Calculated properties

Cs<sub>2</sub>CaEuBi<sub>2</sub> (space group No. 115), at T = 300 K
functional: r2SCAN+rVV10
lattice thermal conductivity (a): 1.2 W/(m K)
lattice thermal conductivity (b): 1.2 W/(m K)
lattice thermal conductivity (c): 0.69 W/(m K)

Ba<sub>2</sub>Ni(BO<sub>3</sub>)<sub>2</sub> (space group No. 12), at T = 300 K
functional: r2SCAN+U
lattice thermal conductivity: 2.8 W/(m K)
isotopically pure lattice thermal conductivity: 2.8 W/(m K)
lattice thermal conductivity in 100 nm grains: 2.4 W/(m K)
lattice thermal diffusivity: 1.2 mm²/s
isochoric heat capacity: 2.34 MJ/(m³ K)
heat capacity weighted anharmonic linewidth percent of frequency: 2.8

Sr<sub>2</sub>Bi<sub>2</sub>O<sub>5</sub> (space group No. 11), at T = 300 K
functional: r²SCAN
lattice thermal conductivity (a): 2.2 W/(m K)
lattice thermal conductivity (b): 3.6 W/(m K)
lattice thermal conductivity (c): 3.7 W/(m K)

Ba<sub>3</sub>Hf<sub>2</sub>O<sub>5</sub>S<sub>2</sub> (space group No. 139), at T = 300 K
functional: r²SCAN
lattice thermal conductivity: 4.8 W/(m K)
isotopically pure lattice thermal conductivity: 4.8 W/(m K)
lattice thermal conductivity in 100 nm grains: 3.4 W/(m K)
lattice thermal diffusivity: 2.4 mm²/s
isochoric heat capacity: 1.98 MJ/(m³ K)
heat capacity weighted anharmonic linewidth percent of frequency: 2.0

Mn<sub>3</sub>SiO<sub>4</sub>F<sub>2</sub> (space group No. 62), at T = 300 K
functional: r2SCAN+U
lattice thermal conductivity: 3.1 W/(m K)
isotopically pure lattice thermal conductivity: 3.2 W/(m K)
lattice thermal conductivity in 100 nm grains: 2.5 W/(m K)
lattice thermal diffusivity: 1.2 mm²/s
isochoric heat capacity: 2.65 MJ/(m³ K)
heat capacity weighted anharmonic linewidth percent of frequency: 3.1

Sr<sub>2</sub>CdUO<sub>6</sub> (space group No. 14), at T = 300 K
functional: r²SCAN
lattice thermal conductivity (a): 2.8 W/(m K)
lattice thermal conductivity (b): 2.6 W/(m K)
lattice thermal conductivity (c): 2.7 W/(m K)

Ac<sub>2</sub>NI<sub>2</sub>Cl (space group No. 72), at T = 600 K
functional: r2SCAN+rVV10
lattice thermal conductivity (a): 0.60 W/(m K)
lattice thermal conductivity (b): 0.39 W/(m K)
lattice thermal conductivity (c): 1.5 W/(m K)

Mg<sub>2</sub>MnN<sub>2</sub> (space group No. 12), at T = 600 K
functional: r²SCAN
lattice thermal conductivity: 6.3 W/(m K)
isotopically pure lattice thermal conductivity: 6.3 W/(m K)
lattice thermal conductivity in 100 nm grains: 4.4 W/(m K)
lattice thermal diffusivity: 1.9 mm²/s
isochoric heat capacity: 3.25 MJ/(m³ K)
heat capacity weighted anharmonic linewidth percent of frequency: 3.2

IrSbP (space group P21/c), at 300 K
functional: r²SCAN
lattice thermal conductivity (a): 32 W/(m K)
lattice thermal conductivity (b): 35 W/(m K)
lattice thermal conductivity (c): 36 W/(m K)

magnesium thioindate (space group No. 121), at T = 300 K
functional: r2SCAN+rVV10
lattice thermal conductivity (a): 9.1 W/(m K)
lattice thermal conductivity (b): 9.1 W/(m K)
lattice thermal conductivity (c): 5.8 W/(m K)

rhabdophane-type cerium orthophosphate, at T = 300 K
functional: r2SCAN+U
lattice thermal conductivity (a): 3.4 W/(m K)
lattice thermal conductivity (b): 3.4 W/(m K)
lattice thermal conductivity (c): 5.6 W/(m K)
experiment: CePO4 (P21/c): thermal conductivity 3.14 W/(m K) (polycrystal, 298 K, from thermal diffusivity); CePO4 (monazite, P21/c): thermal conductivity 3.08 W/(m K) (298 K)

CsEr<sub>6</sub>CI<sub>12</sub> (space group No. 148), at T = 600 K
functional: r2SCAN+rVV10
lattice thermal conductivity: 0.30 W/(m K)
isotopically pure lattice thermal conductivity: 0.30 W/(m K)
lattice thermal conductivity in 100 nm grains: 0.27 W/(m K)
lattice thermal diffusivity: 0.26 mm²/s
isochoric heat capacity: 1.16 MJ/(m³ K)
heat capacity weighted anharmonic linewidth percent of frequency: 6.9

Zn<sub>2</sub>SnS<sub>4</sub> (space group No. 121), at T = 600 K
functional: r²SCAN
lattice thermal conductivity (a): 3.8 W/(m K)
lattice thermal conductivity (b): 3.8 W/(m K)
lattice thermal conductivity (c): 5.9 W/(m K)

LaAs2P (space group Pm), at 600 K
functional: r²SCAN
remark: metallic, and in good metals electrons carry most of the heat; the lattice part leaves out scattering by electrons, so may be too high
lattice thermal conductivity (a): 2.2 W/(m K)
lattice thermal conductivity (b): 3.5 W/(m K)
lattice thermal conductivity (c): 2.4 W/(m K)

LiSrSbS<sub>3</sub> (space group No. 14), at T = 300 K
functional: r²SCAN
lattice thermal conductivity: 1.4 W/(m K)
isotopically pure lattice thermal conductivity: 1.4 W/(m K)
lattice thermal conductivity in 100 nm grains: 1.1 W/(m K)
lattice thermal diffusivity: 0.88 mm²/s
isochoric heat capacity: 1.55 MJ/(m³ K)
heat capacity weighted anharmonic linewidth percent of frequency: 3.8

NaSrP (space group No. 189), at T = 600 K
functional: r2SCAN+rVV10
lattice thermal conductivity (a): 1.6 W/(m K)
lattice thermal conductivity (b): 1.6 W/(m K)
lattice thermal conductivity (c): 1.9 W/(m K)

CuMnVS<sub>4</sub> (space group No. 74), at T = 300 K
functional: r²SCAN
remark: metallic, and in good metals electrons carry most of the heat; the lattice part leaves out scattering by electrons, so may be too high
lattice thermal conductivity: 6.8 W/(m K)
isotopically pure lattice thermal conductivity: 6.8 W/(m K)
lattice thermal conductivity in 100 nm grains: 3.3 W/(m K)
lattice thermal diffusivity: 3.1 mm²/s
isochoric heat capacity: 2.17 MJ/(m³ K)
heat capacity weighted anharmonic linewidth percent of frequency: 2.2

aluminium oxide (space group No. 12), at T = 600 K
functional: r²SCAN
lattice thermal conductivity: 7.1 W/(m K)
isotopically pure lattice thermal conductivity: 7.1 W/(m K)
lattice thermal conductivity in 100 nm grains: 5.5 W/(m K)
lattice thermal diffusivity: 2.1 mm²/s
isochoric heat capacity: 3.31 MJ/(m³ K)
heat capacity weighted anharmonic linewidth percent of frequency: 4.6

YCuSnSe<sub>3</sub> (space group No. 11), at T = 300 K
functional: r²SCAN
lattice thermal conductivity: 1.2 W/(m K)
isotopically pure lattice thermal conductivity: 1.2 W/(m K)
lattice thermal conductivity in 100 nm grains: 0.94 W/(m K)
lattice thermal diffusivity: 0.73 mm²/s
isochoric heat capacity: 1.63 MJ/(m³ K)
heat capacity weighted anharmonic linewidth percent of frequency: 5.0

MgPtF6 (space group R-3), at 300 K
functional: r²SCAN
lattice thermal conductivity (a): 9.1 W/(m K)
lattice thermal conductivity (b): 9.1 W/(m K)
lattice thermal conductivity (c): 13 W/(m K)

Cu<sub>2</sub>WTe<sub>4</sub> (space group No. 111), at T = 300 K
functional: r2SCAN+rVV10
lattice thermal conductivity: 3.2 W/(m K)
isotopically pure lattice thermal conductivity: 3.3 W/(m K)
lattice thermal conductivity in 100 nm grains: 1.9 W/(m K)
lattice thermal diffusivity: 2.3 mm²/s
isochoric heat capacity: 1.40 MJ/(m³ K)
heat capacity weighted anharmonic linewidth percent of frequency: 1.0

C2A (space group No. 69), at T = 600 K
functional: r²SCAN
lattice thermal conductivity (a): 3.4 W/(m K)
lattice thermal conductivity (b): 2.8 W/(m K)
lattice thermal conductivity (c): 3.3 W/(m K)

CaFe<sub>2</sub>PN (space group No. 63), at T = 600 K
functional: r²SCAN
remark: metallic, and in good metals electrons carry most of the heat; the lattice part leaves out scattering by electrons, so may be too high
lattice thermal conductivity (a): 6.8 W/(m K)
lattice thermal conductivity (b): 8.0 W/(m K)
lattice thermal conductivity (c): 7.7 W/(m K)

La(CN2)Br (space group P21/m), at 600 K
functional: r²SCAN
lattice thermal conductivity (a): 2.3 W/(m K)
lattice thermal conductivity (b): 1.9 W/(m K)
lattice thermal conductivity (c): 1.5 W/(m K)

Cs<sub>2</sub>LiMnO<sub>4</sub> (space group No. 36), at T = 300 K
functional: r2SCAN+U
lattice thermal conductivity (a): 1.4 W/(m K)
lattice thermal conductivity (b): 0.71 W/(m K)
lattice thermal conductivity (c): 1.0 W/(m K)

WMoTe<sub>4</sub> (space group No. 187), at T = 600 K
functional: r2SCAN+rVV10
lattice thermal conductivity (a): 12 W/(m K)
lattice thermal conductivity (b): 12 W/(m K)
lattice thermal conductivity (c): 0.83 W/(m K)

uranyl dihydroxide (space group No. 64), at T = 300 K
functional: r2SCAN+rVV10
lattice thermal conductivity: 7.1 W/(m K)
isotopically pure lattice thermal conductivity: 7.1 W/(m K)
lattice thermal conductivity in 100 nm grains: 5.1 W/(m K)
lattice thermal diffusivity: 2.9 mm²/s
isochoric heat capacity: 2.44 MJ/(m³ K)

AgCuPO<sub>4</sub> (space group No. 82), at T = 300 K
functional: r²SCAN
lattice thermal conductivity: 2.1 W/(m K)
isotopically pure lattice thermal conductivity: 2.1 W/(m K)
lattice thermal conductivity in 100 nm grains: 1.6 W/(m K)
lattice thermal diffusivity: 0.88 mm²/s
isochoric heat capacity: 2.33 MJ/(m³ K)
heat capacity weighted anharmonic linewidth percent of frequency: 3.7

Ba<sub>2</sub>SiTe<sub>2</sub>S<sub>2</sub> (space group No. 11), at T = 600 K
functional: r2SCAN+rVV10
lattice thermal conductivity (a): 0.63 W/(m K)
lattice thermal conductivity (b): 0.96 W/(m K)
lattice thermal conductivity (c): 0.67 W/(m K)

BaSr2As2 (space group P-3m1), at 300 K
functional: r2SCAN+rVV10
lattice thermal conductivity (a): 2.1 W/(m K)
lattice thermal conductivity (b): 2.1 W/(m K)
lattice thermal conductivity (c): 2.2 W/(m K)

YDS (space group No. 11), at T = 300 K
functional: r²SCAN
lattice thermal conductivity (a): 7.1 W/(m K)
lattice thermal conductivity (b): 8.1 W/(m K)
lattice thermal conductivity (c): 7.2 W/(m K)
experiment: Y2Si2O7 (C2/m): thermal conductivity 5.4 W/(m K) (295 K), thermal conductivity 6.3 W/(m K) (polycrystal, 295 K, steady-state thermoreflectance)

CrO(SeO4) (space group P-1), at 300 K
functional: r²SCAN
lattice thermal conductivity: 5.0 W/(m K)
isotopically pure lattice thermal conductivity: 5.0 W/(m K)
lattice thermal conductivity in 100 nm grains: 3.8 W/(m K)
lattice thermal diffusivity: 2.1 mm²/s
isochoric heat capacity: 2.44 MJ/(m³ K)
heat capacity weighted anharmonic linewidth percent of frequency: 2.6